Formula, Symmetry, Case, Functional, Remark, Result, observed
Zn4InPbSi2As8, "Amm2, No. 38", -, r²SCAN, -, lattice constant a 8.109 Å; lattice constant b 8.140 Å; lattice constant c 11.39 Å; density 5.472 g/cm³; mean distance to the nearest neighbour 2.423 Å; shortest distance from In to its first shell of neighbours 2.634 Å, -
Y4Au9Al13, P-6m2, -, r²SCAN, -, states at Fermi level with spin-orbit coupling 0.35 per eV per atom, -
NdSb(100) covered by YGe3(010), -, -, r2SCAN+rVV10, -, work of separation 1.31 J/m²; shortest distance across 3.03 Å; contact potential -1.38 eV, -
Li3TlPa4S12, "Im-3, No. 204", -, r²SCAN, -, theoretical least direct gap with spin-orbit coupling 1.75 eV, -
Sc3TiO2N2, R-3m, -, r²SCAN, -, theoretical band gap 0.00 eV, -
Ni2V4O9, "Cc, No. 9", -, HSE, -, theoretical band gap 1.91 eV, -
FeCo4Mn, "P6/mmm, No. 191", "+2.4% [0001] uniaxial strain, lateral dimensions fixed", r²SCAN, doubtful, net moment 0.94 μB/atom, -
NaIn2CrCl6, "P21/c, No. 14", -, r2SCAN+U+rVV10, -, mean Bader basin volume (Na) 8.6 Å³; mean Bader basin volume (In) 29.4 Å³; mean Bader basin volume (Cr) 9.0 Å³; mean Bader basin volume (Cl) 28.5 Å³, -
Y2Mo2Si2C, C2/m, -, r²SCAN, -, colour CIELAB (L*) 76; colour CIELAB (a*) -2; colour CIELAB (b*) 2; colour CIELAB (C*) 3, -
W2CuGaAl4, "Pmm2, No. 25", -, r²SCAN, -, net moment 0.00 μB/atom, -
PrTe2Se, "Cmcm, No. 63", -, r2SCAN+rVV10, 4f levels left out, theoretical layer band gap 0.00 eV, -
Li2Nb4O11, "C2/m, No. 12", -, HSE, -, theoretical layer band gap 4.12 eV, -
Y2CuAl3, "P63/mmc, No. 194", -, GGA-PBEsol, -, volume 18.8 Å³/atom, -
Ir2AgGa2, "P4/mbm, No. 127", -, r²SCAN, -, "electrons per atom (filled shells, Ir 5d) 8.1; band centre from the Fermi level (filled shells, Ir 5d) -2.59 eV; electrons per atom (filled shells, Ag 4d) 9.8; band centre from the Fermi level (filled shells, Ag 4d) -4.54 eV; electrons per atom (filled shells, Ga 4s) 1.1; band centre from the Fermi level (filled shells, Ga 4s) -7.30 eV", -
C26H10N4, "P-1, No. 2", -, r2SCAN+D3(BJ), doubtful: two programs disagree under rVV10, volume 10.8 Å³/atom, "volume = 12.45 Å³/atom (100 K, diffraction)"
α-aluminium oxide, -, C_Al–Zr_Al, PBE0, C_Al–Zr_Al(-3) has rearranged away from the named sites; the host may rearrange around C_Al–Zr_Al(-3); C_Al–Zr_Al(-4) has rearranged away from the named sites; the host may rearrange around C_Al–Zr_Al(-4), transition level above valence band (-3/-4) 6.55 eV, -
VB2, R-3m, "+1.6% uniaxial strain along [0001], other dimensions held", HSE, -, lowest optical phonon at the zone centre (negative if imaginary) 280.3 cm⁻¹, -
neodymium monosilicate, "P21/c, No. 14", -, HSE, 4f levels left out, theoretical band gap 6.37 eV, -
ScPt2In7, "I4/mmm, No. 139", -, r²SCAN, -, interband ε2 (3 eV) 16; interband ε2 (5 eV) 6.0, -
PdCuAgAu, "P4mm, No. 99", -, r²SCAN, -, mean interband ε2 from 800 to 2500 nm 28, -
scandium sesquisulfide, "P-1, No. 2", "point defect V_Sc, atomic position 2i: 0.33, 0.75, 0.75", r2SCAN with HSE06 band edges, further charges may be stable, transition level above valence band (+1/-1) 0.57 eV; transition level below conduction band (+1/-1) 1.66 eV; transition level above valence band (-1/-3) 0.57 eV; transition level below conduction band (-1/-3) 1.66 eV, -
MAX-phase V2GeC, -, -, PET-OMat-S (machine-learned potential), -, lowest optical phonon at the zone centre (negative if imaginary) 113.1 cm⁻¹, -
YPdPtIn, "P63mc, No. 186", -, r²SCAN, -, shear modulus 37.8 GPa; Young's modulus 103 GPa; Poisson ratio 0.36; density 10.4 g/cm³; hydrostatic bulk modulus 121 GPa; universal anisotropy index 0.07, -
LaBiAl2O6, "Imm2, No. 44", -, r²SCAN, -, mean longitudinal polar phonon 59 meV, -
Ca2La2Zn3, R-3m, -, r²SCAN, -, mean Bader basin volume (Ca) 18.9 Å³; mean Bader basin volume (La) 28.2 Å³; mean Bader basin volume (Zn) 35.4 Å³, -
CoSi2/β-Ga2O3(001) contact, -, -, r2SCAN with HSE06 band edges, this method failed its lab check, electron barrier 0.29 eV; hole barrier 3.90 eV, -
Hf2PtS3Se3, -, "point defect Bi_Se (site 1 of 3) in a sheet, 1 out of 9", r²SCAN, doubtful, work function 5.01 eV, -
lithium nickelate, "P21/m, No. 11", -, r2SCAN+U, -, density 4.85 g/cm³; energy above competing phases 7 meV/atom, "LiNiO2 (layered, R-3m): density = 4.8 g/cm³ (theoretical (crystallographic) density)"
Nb4Sn2C, "Pbam, No. 55", -, r²SCAN, -, mean interband ε2 from 800 to 2500 nm 33, -
CsKSeF6, P312, "neutral Li interstitial, 27-atom cell", GGA-PBEsol, -, net spin moment of the cell 1 μB; largest spin moment on one atom 0.088 μB, -
Cs2RhBr6, "Fm-3m, No. 225", -, HSE, -, theoretical band gap 0.88 eV, -
TaMnNi2, "I4/mmm, No. 139", using the TaMnPt2 cell parameters, PBEsol+DMFT, -, largest lasting moment of a d shell in the paramagnet 2.844 μB; largest instantaneous moment of a d shell 3.187 μB, -